DFT results

We ran GFN1-xTB (tight binding) on 3R-NbSe2 in R3m (+1% biaxial strain in the (0001) plane) (remark: doubtful: it relaxed to a cell whose proportions differ from the given one's by over 8%) and found that its volume is 18 Å3/atom. Experimentally, unstrained NbSe2 (R3m) has a volume of 21.62 Å³/atom (diffraction).

We ran r²SCAN+rVV10 with HSE06 band edges on Cd on Rb's site in rock-salt RbH in Fm-3m and found that its charge-state transition level (-1/+1) referenced to the VBM is 2.77 eV and its charge-state transition level (-1/+1) under the CBM is 1.13 eV.

When Sc$_2$Se$_4$Sr in No. 227 is calculated with r2SCAN (remark: without LO-TO splitting), the highest-frequency Γ mode without LO–TO splitting is 271 cm-1.

We ran r2SCAN on La$_2$N$_4$VW in No. 47 (superlattice period 3 + 3) and found that its volume is 14 Å3/atom.

When ordered LaSn$_{2.5}$Ge$_{0.5}$ in No. 107 is calculated with r2SCAN, the absorption cross section per unit volume of a small sphere in water from 400 to 700 nm is 12 μm²/μm³ and the absorption cross section per unit volume of a small sphere in water from 700 to 1350 nm is 3.3 μm²/μm³.

When the B3 BeS(1 1 0) surface (BeS-terminated, with BeS beneath) is calculated with r2SCAN, the specific surface energy is 0.7 J/m^2.

We ran r²SCAN+rVV10 on BaSrHgAs2 in Cmc21 and found that its ⟨q$_{Bader}$⟩(Ba) is 1.33 e, its ⟨q$_{Bader}$⟩(Sr) is 1.40 e, its ⟨q$_{Bader}$⟩(Hg) is -0.21 e and its ⟨q$_{Bader}$⟩(As) is -1.26 e.

We ran LDA on cubic S$_2$Ti ((110) plane strained biaxially by -2.25%, remaining dimensions unchanged) and found that its strain energy E$_s$ is 9.252 meV/atom and its average in-plane normal stress (+ tensile, − compressive) is -3.718 GPa.

We ran r2SCAN on the C14 Be$_2$W(10$\bar{1}$1) surface (terminated by half a plane of W, with WBe beneath) and found that its work function φ is 4.2 eV.

When C$_6$Mo$_2$Si$_3$Ti in No. 156 is calculated with PBEsol, the formation enthalpy is 0.0 eV atom⁻¹.

When Fe$_2$IrO$_6$ in No. 136 is calculated with r2SCAN, the Weiss temperature is 687 K.

When CuIn$_3$Sc$_8$ in No. 186 is calculated with r2SCAN, the modulus of elasticity in shear is 42.2 GPa, the modulus of elasticity is 106 GPa, the Poisson ratio is 0.25, the theoretical density is 4.78 g/cm³, the bulk modulus B is 71.7 GPa and the Ranganathan–Ostoja-Starzewski anisotropy index is 0.09.